At the GGA-PBEsol level, Cu2GeSe2Te [#44] shows a volume of 22.8 Å³ per atom. At the GGA-PBEsol level, Al4P3As [#115] shows a volume of 21.0 Å³ per atom. According to r2SCAN+U, Ca3Cu2Ni(PO4)4 [P21] has a volume of 12.2 Å³ per atom. At the r²SCAN level, Co7B3 [P63mc] shows a volume of 9.0 Å³ per atom. According to r2SCAN+rVV10, SnZrSe4 [#44] has a volume of 26.5 Å³ per atom. At the r²SCAN level, cubic antiperovskite SnCa3O shows a volume of 22.4 Å³ per atom. In the lab, it shows a volume of 22.59 Å³/atom (diffraction). At the MS1 level, ScKTe2 [#166] shows a volume of 33.4 Å³ per atom. At the r²SCAN level, TcZnF6 [#148] shows a volume of 12.8 Å³ per atom. According to LDA+U, B1 zinc monoxide has a volume of 8.8 Å³ per atom. In the lab, ZnO (P63mc) shows a volume of 11.80 Å³/atom (diffraction). According to GGA-PBEsol, CsSiH [#11] has a volume of 25.5 Å³ per atom. According to r2SCAN+U, Mn4CoO8 [#12] has a volume of 11.3 Å³ per atom. At the r²SCAN level, PdNiLa4N4 [#65] shows a volume of 17.5 Å³ per atom. At the r2SCAN+U level, CrCuF5 [#12] shows a volume of 12.9 Å³ per atom. At the r²SCAN level, CaCu2NiV2O10H2 [#4] shows a volume of 10.6 Å³ per atom. According to r²SCAN, RhCr2 [#227] has a volume of 12.1 Å³ per atom. According to r²SCAN, AlPtLaN [#129] has a volume of 17.5 Å³ per atom. At the r²SCAN level, Sn2Al3CuCa3 [#189] shows a volume of 22.7 Å³ per atom. At the rMS-RPBEl level, SnSc3O [#221] shows a volume of 17.9 Å³ per atom. At the PET-OMAD-S (machine-learned potential) level, SiGe9 [#119] (-1.6% [110] uniaxial strain) shows a volume of 22.3 Å³ per atom. According to r2SCAN+rVV10, LiMg2GaTe4 [Pc] has a volume of 31.4 Å³ per atom. At the r²SCAN level, W3Ta2Ti [#38] shows a volume of 16.6 Å³ per atom. At the r²SCAN level, Sn7GaV14Nb10H2 [#25] shows a volume of 16.0 Å³ per atom. At the SOGGA level, ScAgAl [Amm2] shows a volume of 18.2 Å³ per atom. According to r²SCAN, FeIr2 [Fmmm] has a volume of 13.6 Å³ per atom. According to r2SCAN+rVV10, AgBi3 [Imm2] has a volume of 28.8 Å³ per atom. At the GGA-PBEsol level, Ba3Bi2Se7 [I4/mmm] shows a volume of 32.0 Å³ per atom. According to r²SCAN, Rh2Mn2Sb [#129] has a volume of 16.8 Å³ per atom. At the GGA-PBEsol level, SrBa2Ag3AsSb2 [#38] shows a volume of 27.1 Å³ per atom. According to r²SCAN, CuY4C2S [#187] has a volume of 19.4 Å³ per atom. According to HSE06+D3(BJ), VMgI4 [#10] has a volume of 31.2 Å³ per atom. At the r²SCAN level, In3GaSbP2As [#8] shows a volume of 27.2 Å³ per atom. At the r2SCAN+rVV10 level, Rb2BiInTe4 [I-42m] shows a volume of 37.2 Å³ per atom.